Calculated properties

* V3S5 [C2/m]: r²SCAN volume per atom 20.6 Å³ per atom
* InSb3SeTe5 [Pm]: DFT-LDA volume per atom 30.0 Å³ per atom
* BaNiF6 [R-3m], -1% strain applied along the [1-100] axis: vdW-DF3-opt2 volume per atom 13.4 Å³ per atom
* Y3Co13B2 [P6/mmm]: r²SCAN volume per atom 12.8 Å³ per atom
* LaAuSb2 [I4/mmm]: r2SCAN+rVV10 volume per atom 26.1 Å³ per atom; vs lab value: LaAuSb2 (P4/nmm): volume 25.66 Å³/atom (diffraction)
* Zr2V2B3 [C2/m], +1% (010) biaxial strain: MACE-MPA-0 (machine-learned potential) volume per atom 14.0 Å³ per atom
* Cu3O4 [P21]: r2SCAN+U volume per atom 11.0 Å³ per atom
* LaRhP [P6_3/mmc]: GGA-PBEsol volume per atom 20.0 Å³ per atom
* CdS [P63mc]: r²SCAN volume per atom 25.5 Å³ per atom; vs lab value: CdS (F-43m): volume 24.81 Å³/atom (diffraction)
* FeRh5Pt2 [I4/mmm]: r²SCAN volume per atom 14.0 Å³ per atom
* La2NiVO6 [R-3], at 4.5 GPa: r²SCAN volume per atom 11.5 Å³ per atom
* Zr2Zn3Si [Pmm2]: r²SCAN volume per atom 16.6 Å³ per atom
* Ca2Al3Ga5 [Amm2], +1% biaxial strain in the (010) plane: r²SCAN volume per atom 20.7 Å³ per atom
* MnFe8Co3Pd4 [P4mm]: HSE12s (remark: doubtful: it relaxed to a cell whose proportions differ from the given one's by over 8%) volume per atom 14.1 Å³ per atom
* TaSi [Pnma], +1% strain applied along the [001] axis: HSEsol+SOC volume per atom 14.9 Å³ per atom
* AlCrNi2C [P4/mmm]: PET-OMat-S (machine-learned potential) volume per atom 10.9 Å³ per atom
* BaHfAs2O8 [P-3m1]: optPBE-vdW volume per atom 16.7 Å³ per atom
* TaW4MoN6 [P-6m2]: MACE-MPA-0 (machine-learned potential) volume per atom 10.1 Å³ per atom
* HfMn4B2 [Cmmm]: r²SCAN volume per atom 11.4 Å³ per atom
* Co3CuAl3 [R3m], +3% strain applied along the [0001] axis: r²SCAN (remark: doubtful) volume per atom 12.7 Å³ per atom
* InGaMgO4 [R3m], +0.8% biaxial strain in the (0001) plane: GGA-PBEsol volume per atom 11.8 Å³ per atom
* LaHfNbN3 [P21/m]: r²SCAN volume per atom 13.3 Å³ per atom
* MgCoB2O5 [P-1]: r2SCAN+U volume per atom 9.6 Å³ per atom
* Hf2SnSe6 [R-3]: r2SCAN+D3(BJ) volume per atom 25.9 Å³ per atom